Computed values

- NiOsSe4 [P21/c]: r²SCAN net spin moment 0.00 μB per atom
- BaHI [P4/nmm], cell parameters taken from BaFI: HSE06@PBE computed E_g 3.43 eV
- TlAuF4 [P31]: r²SCAN net spin moment 0.00 μB per atom
- MgAlCrO4 [Imma]: r2SCAN+U ρ 4.00 g/cc, energy above the convex hull of competing phases 1 meV atom⁻¹
- NaB2F7 [P21/m]: PBE ρ 1.80 g/cc, energy above the convex hull of competing phases -5 meV atom⁻¹, cohesive energy 5.07 eV per atom
- AuSnSb [P63/mmc]: r²SCAN mean absorption cross section per unit volume of a small sphere in water at wavelengths from 700 to 1350 nm 1.8 μm² per μm³, mean absorption cross section per unit volume of a small sphere in water at wavelengths from 400 to 700 nm 7.5 μm² per μm³
- Li2MgAu3 [P4/mmm]: r²SCAN electrical resistivity due to phonon scattering at 300 K in the direction of highest conductivity, calculated with r²SCAN 6.87 μΩ-cm, ρ_max/ρ_min over crystal directions in r2SCAN 1.14, r2SCAN electron-phonon resistivity at 77 K in the Ziman approximation 1.60 μΩ-cm, r2SCAN phonon-limited TCR at 300 K 0.35 % per K, Drude scattering time τ at 300 K 10.0 fs, ħω_p (r²SCAN) 8.11 eV
- CsLuBiF7 [P1], no spin: r²SCAN formation enthalpy -3.41 eV per atom
- beta-Mg3As2 [P-3m1]: LDA computed minimum direct band gap 0.963 eV; vs experiment: Mg3As2 (cubic, Ia-3): band gap 2.6 eV
- Zr3BeB5 [P-62m]: PBE net spin moment 0.00 μB per atom
- TaTiMo2 [P2/m]: EAM (force field) minimum optical phonon frequency ω_min at the Γ point (imaginary modes negative) 104.2 cm-1
- Heusler LuPd2Pb [Fm-3m]: r²SCAN net spin moment 0.00 μB per atom
- Gd2NiSiI [P63mc]: r2SCAN+rVV10 bulk modulus 66 GPa
- CaIn4I4Br2 [P4/mnc]: r2SCAN+rVV10 ρ 5.07 g/cc, cohesive energy 2.93 eV per atom
- TaW [P4/nmm], SL with (m, n) = (4, 4): LDA V/N 16.2 Å3/atom
- BeAl2O4 [Fd-3m]: HSE06 computed E_g 8.64 eV; vs experiment: BeAl2O4 (Pnma): band gap 9.0 eV (single crystal, 300 K, estimate from VUV reflection and luminescence excitation spectra)
- HAsO3 [P42nm]: r2SCAN+rVV10 ρ 5.09 g/cc, energy above the convex hull of competing phases 87 meV atom⁻¹, cohesive energy 3.92 eV per atom
- KCuFeF6 [P21/c]: r²SCAN maximum altermagnetic spin splitting 0.03 eV, average altermagnetic (AM) splitting of opposite-spin bands 0.006 eV, stabilization energy of the best altermagnetic state over the best non-altermagnetic state 14.9 meV per magnetic atom
- UAu2Si2 [I4/mmm]: r²SCAN ρ 12.19 g/cc, energy above the convex hull of competing phases -46 meV atom⁻¹, cohesive energy 4.73 eV per atom, D(E_F) 0.33 per eV per atom
- MnPdTe4 [C2/m]: r2SCAN+rVV10 computed E_g 0.00 eV
- rutile GeO2 [P42/mnm], neutral O vacancy, 24-atom cell, Ge-rich: PET-OMat-S (machine-learned potential) E_form 1.95 eV
- Ga5AlSb6 [C222], -4.5% biaxial strain in (001), no Poisson relaxation: PBE computed E_g 0.39 eV
- LiRh2Sb [Fm-3m]: PBEsol, quasi-harmonic to first order orientationally averaged linear TEC α at T = 300 K (GGA-PBEsol) 10.3 ×10⁻⁶ K⁻¹, mean linear CTE (300–1000 K, PBEsol) 11.1 ×10⁻⁶ K⁻¹, average Grüneisen parameter at 300 K (PBEsol) 1.94, (∂P/∂T)_V at 300 K from PBEsol 5.14 MPa/K
- PaIO6 [R-3]: r²SCAN highest Γ-point phonon frequency without LO–TO splitting 843 cm-1, frequency ω of the phonon with the highest Raman intensity 555 cm-1, Raman scattering efficiency of the strongest peak above 50 cm⁻¹ 546.4 10⁻⁹ per cm and steradian, differential Raman cross-section per unit volume summed over all non-LO lines above 50 cm⁻¹ 1513.8 10⁻⁹ per cm and steradian, integrated intensity of the dominant Raman line normalised to the sum over all lines above 50 cm⁻¹ (LO lines excluded) 36 %